DFT results

Compound & Symmetry & Case & Functional & Volume per atom [Å^3/atom] & measured \\
\hline
LaIrPd & Imma & +3% isotropic strain within the (001) plane & hybrid DFT (HSE06) & 19.5 & - \\
Mg2SiGeP3Bi & P1 & - & PET-OMat-S (machine-learned potential) & 24.4 & - \\
PtAu2ZrO5 & Pm & - & DFT (r2SCAN) & 13.2 & - \\
IrWO4 & I41md & -0.8% [100] uniaxial strain & DFT (r2SCAN) & 11.1 & - \\
Cs2Te2 & Pbam & - & r2SCAN+rVV10 & 43.8 & - \\
Li2CrO4 (lithium chromate) & R-3 & - & DFT (r2SCAN) & 12.4 & volume = 12.68 Å³/atom (diffraction) \\
KBaSb & F-43m & - & PET-OMat-S+D3(BJ) (machine-learned potential) & 45.5 & - \\
ordered Hf0.25Ti1.75BN & Cm & - & DFT-PBEsol & 10.2 & - \\
Ac4O4Se3 & Amm2 & - & DFT (r2SCAN) & 23.4 & - \\
MgHfIr2 & Fm-3m & - & DFT (r2SCAN) & 15.9 & - \\
V6MnCo & Pm-3 & - & DFT-PBEsol & 12.1 & - \\
Sr2HfTe4 & Pbam & - & r2SCAN+rVV10 & 34.6 & - \\
IrPtCu3Al5 & P4mm & - & DFT-PBEsol & 13.4 & - \\
YMo5 & P4/mmm & - & vdW-DF-cx & 17.0 & - \\
CuPt-ordered In2AsSb & R3m & - & PET-OMAD-S (machine-learned potential) & 31.4 & - \\
Pd2InSb3 & C2221 & ISPIN = 1 & r2SCAN+rVV10 & 22.2 & - \\